KNiPuF6 (P312) by r2SCAN+U → energy above the convex hull 155 meV atom⁻¹, calculated density 4.75 g/cm^3
Ca-In-Sn compound Ca₄InSn₃ (Pmm2, no. 25) by DFT-r2SCAN → ε″ (interband, 3 eV) 12, ε″ (interband, 5 eV) 6.0
InGa₂N₃ (indium gallium nitride) (Pna2₁, no. 33) by Boltzmann equation in r2SCAN+rVV10 → off-diagonal fraction κOD/κL at 300 K (BTE, r2SCAN) 0.28 %, κL,max/κL,min at 300 K (r2SCAN, BTE) 1.22, minimum over directions of the lattice thermal conductivity κl at 300 K from r2SCAN Boltzmann transport 55.83 W/(m·K), average phonon linewidth-to-frequency ratio at 300 K from the Boltzmann transport equation with r2SCAN 0.23 %, average κ_lat (r2SCAN+vdW, 300 K) 60.4 W/(m·K)
La3Pd2Sn4 (C2/m) by DFT-r2SCAN → Vzz at the Pd nucleus 1.47 ×10²¹ V/m², asymmetry parameter η of the Pd EFG tensor 0.61, magnitude of e²qQ/h at the Pd site 23.4 MHz, maximum palladium nuclear quadrupole resonance (NQR) frequency 6.61 MHz
Ca(OH)₂ (P-3m1, no. 164) by r2SCAN and r2SCAN+rVV10 → max. polar LO freq. 3803 cm^-1
Tl₂Nb₆VCl₁₈ (thallium niobium vanadium chloride) (R-3, no. 148) by r2SCAN+U and HSE06 → frequency of the most intense IR-active phonon 221 cm^-1, IR intensity of the most intense mode 1028 km/mol, total infrared intensity 4035 km/mol, max. polar LO freq. 350 cm^-1
PbPo (Fm-3m, no. 225) by DFT-HSE06 (remark: without spin-orbit coupling) → calculated bandgap 0.67 eV
La-Pd-Au-Sn compound LaPdAuSn₂ (P2₁/m, no. 11) by PET-OMat-S (machine-learned potential) → formation energy -0.76 eV atom⁻¹
Tl2Pb3HgCl8 (R3m) by r2SCAN+rVV10 → average net Bader charge per Tl atom 0.77 e, average net Bader charge per Pb atom 1.32 e, average net Bader charge per Hg atom 0.02 e, average net Bader charge per Cl atom -0.69 e
Ba2SrCaTe4 (I4/mmm) by DFT (LDA) (remark: doubtful) → average electron effective mass 0.37 m_0
Hf₅TiS₆ (hafnium titanium sulfide) (P-62m, no. 189), under biaxial strain of -1% in the (0001) plane by DFT-PBEsol → lowest zone-center optical phonon frequency (negative if imaginary) 135.5 cm^-1
SiSe₂(110) [Ibam]/AgLaOS(001) [P4/nmm] interface by r2SCAN+rVV10 → separation work 0.478 J/m², smallest cross-interface atomic separation 2.66 Å, interface dipole potential -0.423 eV
Sm₃SbO₃ (C2/m, no. 12) by DFT-r2SCAN → effective mass of electrons at an angle of 20° to the normal of the ab plane 1.3 m_0, me*[010] 1.4 m_0, effective electron mass at 20° to the a direction 5.1 m_0
BaFe₂(P₂O₇)₂ (P-1, no. 2), for T = 300 K by r2SCAN+U → phonon frequency below which 50% of the heat is carried 67 cm^-1, phonon frequency below which 90% of the heat is carried 223 cm^-1
Sn4SbP2 (R-3m) by r2SCAN+rVV10 → reflectance (λ = 450 nm) 79 %, reflectance (λ = 550 nm) 76 %, reflectance (λ = 633 nm) 76 %, reflectance (λ = 650 nm) 76 %
La-Ru-Zn compound La₂RuZn₂ (C2/m, no. 12), ruthenium-99 Mössbauer spectra by DFT-r2SCAN → Ru IS vs. Ru metal -0.03 mm/s, electric quadrupole interaction parameter eQV_zz for ruthenium -0.84 mm/s, Vzz at the Ru nucleus -10.9 ×10²¹ V/m², asymmetry parameter η of the Ru EFG tensor 0.19
Ti-Ta-Mo compound Ti₂Ta₅Mo (I4/mmm, no. 139) by DFT-HSE06 → lowest zone-center optical phonon frequency (negative if imaginary) -124.3 cm^-1
amorphous Ta0.6Hf0.4O2.3 on 4H-SiC by r2SCAN with hybrid band edges (remark: a learned potential made the glass) → valence band offset Ev(semiconductor) − Ev(insulator) 2.147 eV
Ca-Cu-Zn-Ga compound Ca₂Cu₃ZnGa₄ (P-4m2, no. 115), Ga-site Ge (site 3 of 3), 1 in every 16 substituted by DFT-r2SCAN → relative change in mean atomic volume -0.166 %
C₁₁H₁₆N₄O (P-1, no. 2) by r2SCAN+rVV10 → mean atomic volume 8.1 Å³ per atom
amorphous O₆₆.₆₇Ti₃₃.₃₃, Ti-site W by DFT-HSE06 (remark: this method missed its lab check; a learned potential made the glass) → 1σ site-to-site variation in the vertical trap level above EV, charge state change +1 to +2 0.17 eV, 1σ site-to-site variation in the vertical trap level above EV, charge state change 0 to +1 0.30 eV
Rb₂PdHg₂Cl₈ (rubidium palladium mercury chloride) (C2/m, no. 12), shear strain of +0.75% between the [010] and [001] directions by mBEEF → E_strain 0.023 meV atom⁻¹, shear component of the stress tensor 0.029 GPa
Ca-Ir-Zn compound Ca₂IrZn₃ (P6₃/mmc, no. 194) by DFT-r2SCAN → Ca 3d projected DOS at the Fermi level (states/eV per Ca atom) 0.57, Ir 5d projected DOS at the Fermi level (states/eV per Ir atom) 0.59, Zn 3d projected DOS at the Fermi level (states/eV per Zn atom) 0.012
ZnMnAsO₆ (P-31c, no. 163) by r2SCAN+U → phonon free energy at 50 K 72 meV atom⁻¹, phonon free energy at 100 K 71 meV atom⁻¹, phonon free energy at 200 K 64 meV atom⁻¹, phonon free energy at 298 K 50 meV atom⁻¹, phonon free energy at 600 K -29 meV atom⁻¹, phonon free energy at 1000 K -187 meV atom⁻¹
Y₂MgSb₄ (yttrium magnesium antimonide) (P-4m2, no. 115) by r2SCAN+rVV10 → formation energy -0.85 eV atom⁻¹
DyCoO₃ (dysprosium cobalt oxide) (Pnma, no. 62) by r2SCAN+U → mean atomic volume 10.2 Å³ per atom; vs experiment: volume = 10.35 Å³/atom (diffraction)
Ho(CH₃ON)₂(HCO₂)₃ (C2, no. 5) by DFT-r2SCAN → valence-band separation Ev1 − Ev2 0.06 eV
CuZn2WO6 (P1) by r2SCAN+U → mean atomic volume 10.9 Å³ per atom
Y-Ir-Zn compound Y₄IrZn₃ (P4/mmm, no. 123) by DFT-r2SCAN → ωp 4.27 eV, RMS Fermi velocity 4.84 ×10⁵ m/s, product of resistivity and mean free path 13.9 ×10⁻¹⁶ Ω m², minimum plasma frequency 3.30 eV, maximum Drude plasma frequency 4.68 eV, resistivity × MFP along the best axis 12.1 ×10⁻¹⁶ Ω m²
Y₃SnC (yttrium tin carbide) (R-3m, no. 166), C-site S, 1 in every 7 substituted by DFT-r2SCAN → density of states within about 0.4 eV of the Fermi energy 0.470 states/eV per atom
Ca₃Sm₂PuN₆ (calcium samarium plutonium nitride) (C2/m, no. 12) by DFT-r2SCAN → μ_Pu (excl. 4f moments) 2.33 Bohr magnetons
C₇H₅As (Pc, no. 7) by rev-vdW-DF2 (remark: doubtful: it includes the strain energy of another functional's geometry) → formation energy 0.31 eV atom⁻¹